{"compound": "ZnMg₃Ca₂", "space_group": "#194", "system": "neutral magnesium vacancy, 36-atom cell, μ_i = μ_i(pure element)", "method": "PET-MAD-S 1.6 (machine-learned potential)", "formation energy [eV]": 1.03}
{"compound": "WMoF6", "space_group": "R-3", "method": "r2SCAN+U and HSE06", "highest polar longitudinal optical phonon frequency [1/cm]": 619}
{"compound": "AuPd₂Fe", "space_group": "#123", "system": "double counting: fixed, bands: r2scan, kelvin: 600", "method": "r2SCAN+DMFT at 600 K with a fixed double counting, paramagnetic", "band gap of the paramagnetic state from DMFT [eV]": 0.0, "max. long-lived local moment m_z (DMFT, PM phase) [μB]": 2.99, "largest instantaneous local magnetic moment along one axis from DMFT [μB]": 3.10}
{"compound": "Rb2PbCd2Se4", "space_group": "C2/m", "method": "r2SCAN shifted to the HSE06 gap + SOC", "calculated absorption threshold measured from the band-gap energy [eV]": 0.34, "lowest photon energy with direct absorption coefficient α_dir ≥ 10 μm⁻¹ [eV]": 2.73, "direct absorption coefficient at 589 nm [per μm]": 0.00, "limiting efficiency of a 0.5-micrometre-thick solar cell based on the direct absorption spectrum [%]": 13.0}
{"compound": "In₂AsP(110)/MoSi₂ interface", "method": "r2SCAN with HSE06 band edges", "remark": "this method failed a lab check: a barrier's change between two contacts on one III–V crystal; this method failed a lab check: a barrier's change between two nitrides or other such compounds on Si or Ge", "electron barrier height [eV]": -0.206, "hole barrier height [eV]": 0.957}
{"compound": "Ta₄Ag₂O₁₁", "space_group": "#167", "method": "r2SCAN meta-GGA", "frequency of the highest phonon mode [1/cm]": 891, "maximum longitudinal phonon frequency at the Gamma point [1/cm]": 890, "mean vibrational frequency [1/cm]": 337, "Debye temperature Θ_D based on the mean phonon frequency ⟨ω⟩ [K]": 646, "largest gap in the phonon spectrum [1/cm]": 8, "vibrational zero-point energy [meV atom⁻¹]": 62.7}
{"compound": "Pu₃AgTl₂O₁₂", "space_group": "#12", "method": "r2SCAN meta-GGA", "density of states effective mass for electrons [m₀]": 3.6, "N_C (300 K) [cm^-3]": 1.7e+20, "separation between the lowest conduction band and the next one of the same spin [eV]": 0.09, "opposite-spin CB edge relative to the overall CB minimum [eV]": 0.03, "hole eff. mass [m₀]": 4.3, "hole DOS mass m_dh [m₀]": 4.2}
{"compound": "SrGa₂O₄ (strontium gallate)", "space_group": "#40", "method": "r2SCAN + SOC", "energy separation of the spin-split valence bands [meV]": 0.00, "SOC-induced conduction-band spin splitting [meV]": 0.00}
{"compound": "GaV₄MgC₂", "space_group": "#187", "method": "r2SCAN meta-GGA", "per-atom electron population of the occupied C(2p) states": 3.3, "band center ε_2p − E_F of occupied C states [eV]": -4.57}
{"compound": "ZnNaCs₂F₆", "space_group": "#225", "system": "-0.5% isotropic strain within the (111) plane", "method": "HSE06 hybrid DFT", "calculated electronic band gap [eV]": 0.00}
{"compound": "CdZnGe2As2P2", "space_group": "C2", "method": "r2SCAN+rVV10", "shear modulus G [GPa]": 41, "modulus of elasticity in tension [GPa]": 104}
{"compound": "FeSrSbO₅", "space_group": "#55", "method": "r2SCAN meta-GGA", "net magnetization [μB per atom]": 0.00}
{"compound": "OsSr₂NaO₆", "space_group": "#14", "system": "(10-1) surface plane, outermost layer O, subsurface O and O", "method": "r2SCAN meta-GGA", "m_loc of the uppermost Os sites [μB]": 0.27}
{"compound": "NbSnSe₂", "space_group": "#187", "method": "r2SCAN meta-GGA", "11 component of the elastic stiffness tensor in Voigt notation [GPa]": 126, "12 component of the elastic stiffness tensor in Voigt notation [GPa]": 40.5, "13 component of the elastic stiffness tensor in Voigt notation [GPa]": 21.6, "33 component of the elastic stiffness tensor in Voigt notation [GPa]": 164, "44 component of the elastic stiffness tensor in Voigt notation [GPa]": 9.6}
{"compound": "Y₂LaCs₃S₆", "space_group": "#12", "method": "r2SCAN+rVV10", "per-atom electron population of the occupied S(3p) states": 5.0, "occupied S 3p band centre relative to the VBM [eV]": -1.18}
{"compound": "SnZrS₃", "space_group": "#11", "method": "HSE06 hybrid DFT", "calculated electronic band gap [eV]": 0.59, "expt.": "SnZrS3 (Pnma): band gap = 1.16 eV (powder, optical measurement)"}
{"compound": "Rb2KUO4", "space_group": "C2/m", "method": "r2SCAN+U", "modulus of the U atomic spin moment with SO coupling [μB]": 0.79}
{"compound": "LaCuIn", "space_group": "P-62m", "system": "(11-21) surface, ending in CuIn over La", "method": "r2SCAN meta-GGA", "WF [eV]": 3.74}
{"compound": "Ga₃In₅Zn₄S₁₆", "space_group": "#166", "method": "r2SCAN meta-GGA", "shear modulus G [GPa]": 34, "modulus of elasticity in tension [GPa]": 90}
{"compound": "NaSmSe2", "space_group": "R-3m", "method": "r2SCAN + SOC", "undoped Seebeck coefficient α at 900 K (scattering rate ∝ DOS) [μV K⁻¹]": -608}
{"compound": "LiBF4·H2O", "space_group": "Pnna", "method": "r2SCAN meta-GGA", "remark": "has imaginary modes", "softest phonon mode frequency (negative if unstable) [1/cm]": -22, "frequency of the highest phonon mode [1/cm]": 3773, "maximum longitudinal phonon frequency at the Gamma point [1/cm]": 3773}
{"compound": "Al₂BiSe₄", "space_group": "#126", "system": "substitutional iodine impurity at the selenium site, at the defect's most favorable μ limit", "method": "r2SCAN+rVV10 with HSE06 band edges", "defect formation energy at the valence band maximum (q = +1) [eV]": -0.50, "defect formation energy at the valence band maximum (q = 0) [eV]": 1.75, "defect formation energy at the valence band maximum (q = -1) [eV]": 4.13}
{"compound": "SnGe2Si", "space_group": "I-42d", "system": "holes", "method": "r2SCAN + SOC", "remark": "The undoped crystal's own electrons and holes change the coefficient by 10 μV/K or more up to 10¹⁸ per cm³ at 600 K and up to 10¹⁹ at 900 K, and the second set's often at heavier doping and lower temperature too. Those values, of which some even have their sign reversed, hang on the gap, and on giving electrons and holes the same relaxation time. r2SCAN usually makes a gap too narrow. HSE06 gives these bands a gap of 0.92 eV", "max. power factor/τ (T = 300 K) [×10¹⁰ W/(m K² s)]": 7.3, "max. power factor/τ (T = 600 K) [×10¹⁰ W/(m K² s)]": 27, "max. power factor/τ (T = 900 K) [×10¹⁰ W/(m K² s)]": 55}
{"compound": "Ca₂RaSb₂", "space_group": "#164", "system": "substitutional tin impurity at the antimony site, sublattice concentration 1/12", "method": "AM05", "remark": "doubtful: it includes the strain energy of another functional's geometry", "energy of substitution [eV]": 1.97}
{"compound": "InPdCoSc", "space_group": "#129", "method": "r2SCAN+rVV10", "remark": "the magnetic order is undecided", "largest local moment [μB]": 1.48, "J_s [T]": 0.00, "Fermi-level spin polarization magnitude [%]": 0.00, "energy change from FM to the most stable non-FM ordering [meV per magnetic atom]": -2}
{"compound": "LiMgPdSn-type AlCoFeTi", "method": "r2SCAN meta-GGA", "bulk modulus K [GPa]": 207}
{"compound": "Co3RhBi4", "space_group": "P-3m1", "method": "r2SCAN meta-GGA", "bulk modulus K [GPa]": 87}
{"compound": "NiAs-type barium oxide", "method": "r2SCAN meta-GGA", "bulk modulus K [GPa]": 75, "expt.": "BaO (NaCl type, Fm-3m): bulk modulus = 69 GPa (mean cation polyhedral modulus, equals crystal's by symmetry)"}
{"compound": "hexagonal NiMnSi", "method": "r2SCAN meta-GGA", "bulk modulus K [GPa]": 149}
{"compound": "W₂Mg₄O₉", "space_group": "#15", "method": "r2SCAN+U", "mean vibrational wavenumber of the Mg sublattice [1/cm]": 322, "mean vibrational wavenumber of the W sublattice [1/cm]": 183, "mean vibrational wavenumber of the O sublattice [1/cm]": 458}
{"compound": "SnCuLa₂O₆", "space_group": "#11", "system": "600 K", "method": "r2SCAN meta-GGA", "50% thermal conductivity accumulation frequency at 100 nm grain size [1/cm]": 52, "90% thermal conductivity accumulation frequency at 100 nm grain size [1/cm]": 384}
{"compound": "YLaSr₂", "space_group": "#99", "method": "r2SCAN meta-GGA", "strontium 4d density of states at the Fermi energy per eV per strontium atom": 0.42, "lanthanum 5d density of states at the Fermi energy per eV per lanthanum atom": 1.01, "lanthanum 4f density of states at the Fermi energy per eV per lanthanum atom": 0.049, "yttrium 4d density of states at the Fermi energy per eV per yttrium atom": 0.60}